At the HSE06 hybrid DFT level, C18H34N4NiO14 (space group P-1) shows a theoretical band-gap energy of 4.18 eV.

According to HSE06 hybrid DFT, Sr2GaVO6 (space group Fm-3m, #225) has a theoretical band-gap energy of 2.81 eV.

According to r2SCAN + SOC, holes in As2Se3 (space group P-1) has a thermopower S with 1e+18 carriers/cm³ at 300 K of 516 μV/K, a thermopower S with 1e+19 carriers/cm³ at 300 K of 320 μV/K, a thermopower S with 1e+20 carriers/cm³ at 300 K of 136 μV/K and a thermopower S with 1e+21 carriers/cm³ at 300 K of 27 μV/K.

According to r2SCAN meta-GGA, Hf3Al2 (space group P42/mnm) has a volume-normalised absorption cross-section of a small spherical particle in water over 400–700 nm of 18 μm²/μm³ and a volume-normalised absorption cross-section of a small spherical particle in water over 700–1350 nm of 5.8 μm²/μm³.

According to GGA-PBEsol, CsRhSe2 (space group R-3m, #166) has an atomic volume of 24.6 A^3/atom.

According to BEEF-vdW, YPt2Ni (space group P4/mmm, #123) has a bulk elastic modulus of 142 GPa.

At the r2SCAN meta-GGA level, TiTa2Te4 (space group C2/m, #12) shows a bulk elastic modulus of 72 GPa.

According to r2SCAN meta-GGA, Ru3CuAl4 (space group Pmmm) has a D(E) averaged from about 0.2 eV below to about 0.2 eV above EF of 0.221 states/eV per atom.

At the PBEsol ΔSCF, scaled to measurement level, Sr2CaAl2N4 (space group C2/c, #15) shows an estimated lowest 4f→5d absorption energy of Ce³⁺ of 1.96 eV.

According to r2SCAN meta-GGA, silver aluminum selenide (space group P3m1, #156) has an in-plane (ab) electron effective mass of 0.18 m_e and an electron effective mass along c of 0.16 m_e.

According to r2SCAN meta-GGA, TiIrSi (space group Pnma, #62) has a reflectivity (450 nm) of 48 %, a reflectivity (550 nm) of 50 %, a reflectivity (633 nm) of 54 % and a reflectivity (650 nm) of 54 %.

According to HSE06 hybrid DFT, LiLaSbH (space group P4/nmm, #129) has a theoretical band-gap energy of 0.39 eV.

At the r2SCAN+rVV10 level, InBi2 (space group C2/m) shows an elastic shear modulus of 10 GPa and a Young's modulus (Y) of 27 GPa.

As measured, TiO2 (phase not stated) has a Young's modulus of 283 GPa (298 K, isotropic average from single-crystal elastic constants). As measured, TiO2 (rutile, P42/mnm) has a shear modulus of 112.4 GPa (298 K, isotropic average). At the r2SCAN+rVV10 level, ramsdellite-type titanium dioxide shows an elastic shear modulus of 62 GPa and a Young's modulus (Y) of 152 GPa.

Experiment gives CoPt (P4/mmm) an ordered moment of 1.7 μB (for Co, on a powder). According to WC, CoPt (space group Pmma, #51) (remark: not the ground state) has a D(E) averaged from about 0.4 eV below to about 0.4 eV above EF of 1.514 states/eV per atom and a maximum site-projected spin moment of 1.896 Bohr magnetons.

According to DFT-LDA, Nb15Co (space group Cmmm) (+1.6% uniaxial strain along [010]) has a D(E) averaged from about 0.4 eV below to about 0.4 eV above EF of 1.178 states/eV per atom.

In experiments on Fe2O3 (α, corundum, R-3c), the ordered moment is 5 μB (for Fe). According to r2SCAN meta-GGA, Rh2O3(II)-type ferric oxide (space group Pbcn, #60) has a maximum site-projected spin moment of 4.177 Bohr magnetons.

At the r2SCAN with HSE06 band edges level, the N_O defect in BaNb2O4 (space group Pbcm, #57) (Wyck. 8e, frac. coords 0.01 0.15 0.5, defect's lowest-energy growth limit) shows a formation energy E_f of the defect with charge 0 for a Fermi level at the top of the valence band of 1.31 eV and a formation energy E_f of the defect with charge -1 for a Fermi level at the top of the valence band of 1.35 eV.

At the r2SCAN+rVV10 with HSE06 band edges level, interstitial vanadium in vanadium pentoxide (space group C2/m, #12) (remark: further charges may be stable) shows a number of unpaired electrons per defect of charge +5 of 0.00, a number of unpaired electrons per defect of charge +3 of 2 and a number of unpaired electrons per defect of charge +2 of 3.

According to r2SCAN+rVV10, amorphous Ge40Te36Se24 (remark: a learned potential made the glass; its conductivities tend to be high) has a Cahill minimum lattice thermal conductivity at 300 K of 0.29 W/(m·K), a κ_min (Cahill-Pohl, high-T limit) of 0.30 W/(m·K), a longitudinal elastic wave speed of 2.49 km s⁻¹ and a S-wave velocity of 1.37 km s⁻¹.

According to r2SCAN+D4, MgCdTe2 (space group Pmc21) has a static dielectric constant of 8.6.

At the PET-OMat-S (machine-learned potential) level, TiWMo2Si8 (space group P4/mmm, #123) shows a formation energy per atom of -0.43 eV/atom.

At the r2SCAN shifted to the HSE06 gap level, SrSn2F11 (space group Cmmm, #65) shows an E_onset (direct absorption, α = 1/μm) of 5.00 eV, a theoretical absorption threshold measured from the band-gap energy of 0.52 eV, an E_onset (direct absorption, α = 10/μm) of 6.50 eV, a 589 nm absorption coefficient due to k-conserving transitions of 0.00 per μm and a η_max of an ideal 0.5 μm thick solar cell (direct transitions only) of 0.0 %.

According to r2SCAN+rVV10, RbTl2BiBr6 (space group R3, #146) has a NN Bi–Br separation of 2.86 Å, a NN Rb–Br separation of 3.28 Å and a NN Tl–Br separation of 3.28 Å.

According to r2SCAN meta-GGA, Bi2CuTiO6 (space group P21/c, #14) has a conduction-band effective mass of 18.00 m_e.

At the r2SCAN meta-GGA level, Mg2Pt4Ga3 (space group Cmce, #64) shows an intraband plasma frequency of 4.13 eV, a Fermi velocity vF (rms) of 5.95 ×10⁵ m/s, a ρ0λ product of 18.5 ×10⁻¹⁶ Ω m², an ωp,min of 3.55 eV, a max. plasma freq. of 4.84 eV and a resistivity–mean free path product along the best axis of 13.7 ×10⁻¹⁶ Ω m².

At the r2SCAN with HSE06 band edges level, the Y3Si5/Si(100) interface, with Li segregation (remark: this method failed its lab check) shows a Schottky barrier height for electrons of 0.25 eV and a Schottky barrier height for holes of 0.87 eV.

At the GGA-PBEsol level, Ba2MgCaSe4 (space group P2/m, #10) shows a formation energy per atom of -1.79 eV/atom.

At the HSE06 hybrid DFT level, Am2ReO5 (space group I4/m, #87) shows a theoretical Eg (direct) of 1.85 eV.

At the r2SCAN+rVV10 level, Zn2GaCr3Te8 (space group R-3m, #166) (at a temperature of 300 K) shows a median phonon MFP for thermal transport of 150 nm, a κ-weighted median phonon speed of 2.1 km s⁻¹ and a τ_median of heat-conducting phonons of 58 ps.

According to DSH, C6H14S5 (space group C2, #5) (under 3 GPa pressure) has a theoretical direct gap Eg,dir of 6.287 eV.

At the r2SCAN meta-GGA level, YRh2Bi (space group P4/mmm, #123) shows a ρ of 10.8 g/cm^3.